Simulation summary

compound, space group, system, method, remark, result, observed
Ni1 P4 Si3, "I-42m, #121", -, DFT (r2SCAN), -, "peak electromechanical coupling k² of the shear thickness mode 2.5 %; maximum e_31,f 0.64 C/m²; highest figure of merit for piezoelectric energy harvesting 2.4 GPa", -
Cd1 Cs1 Nd1 Te3, "Cmcm, #63", -, r2SCAN and r2SCAN+rVV10, -, static k value 12.0, -
Bi2 Ca1 O6, "P4_2/mnm, #136", hole carriers, r2SCAN + spin-orbit coupling, "The undoped crystal's own electrons and holes change the coefficient by 10 μV/K or more up to 10¹⁹ per cm³ at 300 K, up to 10²⁰ at 600 K and up to 10²¹ at 900 K, and the second set's often at heavier doping and lower temperature too. Those values, of which some even have their sign reversed, hang on the gap, and on giving electrons and holes the same relaxation time. r2SCAN usually makes a gap too narrow. HSE06 gives these bands a gap of 0.99 eV", thermoelectric power at room temperature and a carrier density of 1e+18 cm⁻³ -156 μV/K; thermoelectric power at room temperature and a carrier density of 1e+19 cm⁻³ 254 μV/K; thermoelectric power at room temperature and a carrier density of 1e+20 cm⁻³ 212 μV/K; thermoelectric power at room temperature and a carrier density of 1e+21 cm⁻³ 64 μV/K, -
In2Ge2O7, Fd-3m, "In on Ge's site, in the growth that favours it most", r2SCAN with HSE06 band edges, further charges may be stable, charge-state +1 formation energy (E_F at the VB maximum) 2.11 eV; charge-state 0 formation energy (E_F at the VB maximum) 3.20 eV; charge-state -1 formation energy (E_F at the VB maximum) 4.36 eV, -
As1 B1 Ba1 S4, "Pnma, #62", -, r2SCAN+rVV10, -, elastic modulus c44 9.5 GPa; elastic modulus c55 12.0 GPa; elastic modulus c66 4.8 GPa, -
Mn1 Si1 Tm1, "Pnma, #62", -, PBEsol+DMFT at 600 K with a fixed double counting, 4f levels left out; 4f moments left out, "magnetic-ion character at the poorer band edge in DMFT, set to 0 if gapless or if a wide band determines the gap 0.00 %; site-averaged persistent magnetic moment μ_Mn in DMFT 3.04 μB", -
As1 Cr1 O6 Sn1, "P4_2nm, #102", -, r2SCAN+U and HSE06, -, static k value 11.9, -
Hf1 Ni4 Sb4 Zr2, "I-42m, #121", -, DFT (r2SCAN), -, in-plane (ab) electron effective mass 1.3 m_0; effective mass of electrons along the crystallographic c axis 0.50 m_0, -
niobium dioxyfluoride, "P-1, #2", -, r2SCAN shifted to the HSE06 gap, -, long-wavelength index of refraction 2.02; clamped-ion dielectric permittivity ε(∞) 4.07; n at 589 nm 2.10; birefringence Δn at long wavelengths 0.495; birefringence Δn at 589 nm 0.571; Abbe number V_d 17, -
In2 O12 P2 S1 Tl2, "P2_12_12_1, #19", -, hybrid DFT (HSE06), -, total magnetic moment per atom 0.00 μ_B/atom, -
Al1 I6 Sb1, "C2/m, #12", -, r2SCAN+rVV10, -, distance to the convex hull 5 meV per atom; atomisation energy per atom 2.45 eV atom⁻¹; mass density 4.48 g/cm³; spin-orbit-corrected formation energy per atom -0.531 eV atom⁻¹, Al1 I6 Sb1 (monoclinic): density 4.39 g/cm³ (calculated from X-ray cell)
In3 Ti12 Zn1, "P4/mmm, #123", -, DFT (r2SCAN), -, ρλ product along the least favorable axis 26.4 ×10⁻¹⁶ Ω m²; transport spin polarization P_t 17 %, -
Al7 La2 (20-1) surface, "C2/m, #12", -, DFT (r2SCAN), -, work function Φ 3.84 eV, -
Cl1 H1 K2 S1, "P2_1/m, #11", fixed K2HSBr cell, DFT-PBEsol, without LO-TO splitting, ω_max(Γ) 2572 cm⁻¹, -
Ir1 O9 V3, "C2/c, #15", H_i defect, r2SCAN with HSE06 band edges, -, number of unpaired electrons in the +1 charge state 0.00; number of unpaired electrons in the 0 charge state 1, -
Co2 Ga3 Ru3, "R3m, #160", -, DFT (r2SCAN), -, ΔH_f -0.12 eV atom⁻¹, -
Al1 Cr5 V4, "P4/mmm, #123", -, DFT (r2SCAN), -, Drude plasma energy ħΩ_p 4.40 eV; √⟨v_F²⟩ 3.51 ×10⁵ m/s; product of resistivity and mean free path 9.83 ×10⁻¹⁶ Ω m²; smallest principal plasma frequency 1.98 eV; largest intraband plasma frequency 5.20 eV; ρ_0λ along the best axis 7.02 ×10⁻¹⁶ Ω m², -
Al1 Nb3 O24 P6, "R3, #146", -, DFT (r2SCAN), -, powder d_eff 1.56 pm/V; largest second-harmonic generation d coefficient for all-parallel polarisations 2.15 pm/V; nonlinear optical Miller delta δ_M 0.140 pm/V, -
C4H10Hg2O6P2, "P2_1/c, #14", -, r2SCAN+rVV10, -, electron m* (∥ b) 1.8 m_0; effective mass of electrons along the crystallographic c axis 2.0 m_0; electron effective mass m* parallel to the reciprocal axis a* 9.2 m_0, -
ScCoIrAl, F-43m, -, DFT (r2SCAN), -, imaginary part of the interband dielectric function at 0.5 eV 44; imaginary part of the interband dielectric function at 0.75 eV 60; imaginary part of the interband dielectric function at 1 eV 53; imaginary part of the interband dielectric function at 1.25 eV 48; imaginary part of the interband dielectric function at 1.5 eV 32; imaginary part of the interband dielectric function at 2 eV 13, -
KAu, Pm-3m, -, DFT (r2SCAN), -, interband absorption edge 1.95 eV; total solar absorptance of an opaque surface 71 %; fraction of daylight transmitted by a 10-nm-thick film 52 %; average interband dielectric loss factor ε″ over the 800–2500 nm band 0.00, -
SrAuNiZn, R3m, -, DFT (LDA), -, electronic density of states near the Fermi level (within about 0.2 eV) 0.576 states/eV per atom; mean Fermi speed 4.737 10⁵ m/s, -
Cu3 Ga1 Sc2, "R-3m, #166", -, DFT (r2SCAN), -, mean Sc Bader volume 11.7 Å^3; mean Cu Bader volume 16.8 Å^3; mean Ga Bader volume 17.9 Å^3, -
As3 Ni5 Sr1, "Cmcm, #63", "As–Ni antisite pair, charge: 0", DFT (r2SCAN), -, site-exchange energy for two neighboring atoms 2.60 eV, -
N1 O1 Sb1, "Cc, #9", -, hybrid DFT (HSE06), -, wavenumber of the lowest-lying optical phonon at the Brillouin zone centre (negative if imaginary) 123.7 cm⁻¹, -
In9 Mg3 Pd2, "Immm, #71", -, DFT (r2SCAN), -, cell volume per atom 22.8 Å³ per atom, -
Fm-3m Cu(110) on I23 Bi12SiO20(110), -, -, r2SCAN+rVV10, -, minimum atom–atom distance between film and substrate 1.92 angstrom; interface dipole (ID) 0.54 eV, -
Au3 Ga1 Sn2, "I4/mmm, #139", -, DFT (r2SCAN), -, imaginary part of the interband dielectric function at 3 eV 5.5; imaginary part of the interband dielectric function at 5 eV 3.3, -
orthorhombic disilicon dinitride oxide, -, "interstitial Fe (Fe_i) diffusion, q = 0, unpaired electrons: 2", DFT (r2SCAN), -, migration barrier E_m in the [0 0 1] direction 0.48 eV; upper-bound migration barrier for 2D percolation within the (1 0 0) plane 2.27 eV, -
Mn2ZrF8·6H2O, "C2/c, #15", -, r2SCAN+U+rVV10, -, spacing between the uppermost valence band and the next one of like spin 0.00 eV, -
GaPO4, C2221, -, DFT (r2SCAN), -, cell volume per atom 14.0 Å³ per atom, volume 13.89 Å³/atom (diffraction)
Al2 Hf1 Ti1, "P4/mmm, #123", -, optB88-vdW, -, ΔH_f -0.42 eV atom⁻¹, -